First-principles data

K$_{2}$BeTiO$_{4}$ (P2$_{1}$, No. 4); DFT-r2SCAN; ΔE$_{f}$ -2.69 eV atom⁻¹
SnClF (P2$_{1}$2$_{1}$2$_{1}$, No. 19); r2SCAN+rVV10; ΔE$_{f}$ -1.84 eV atom⁻¹
Hf$_{3}$Zr$_{2}$SnSb$_{3}$ (Cmcm, No. 63); DFT-r2SCAN; ΔE$_{f}$ -0.61 eV atom⁻¹
GaO(OH) (R3m, No. 160); r2SCAN+rVV10; ΔE$_{f}$ -1.75 eV atom⁻¹; vs experimental value: GaO(OH) (Pnma): formation enthalpy -705.1 kJ/mol (powder, from solubility measurements and heat-capacity entropy)
Ba$_{3}$Ga$_{2}$Si$_{2}$ (Immm, No. 71); DFT-r2SCAN; ΔE$_{f}$ -0.56 eV atom⁻¹
Rb$_{3}$SbAs$_{6}$ (R3, No. 146); DFT-r2SCAN; ΔE$_{f}$ -0.41 eV atom⁻¹
YBO$_{3}$ (R$\bar{3}$c, No. 167); r2SCAN+rVV10; ΔE$_{f}$ -3.39 eV atom⁻¹
ThSb$_{2}$ (P4/nmm, No. 129); r2SCAN+rVV10; ΔE$_{f}$ -0.93 eV atom⁻¹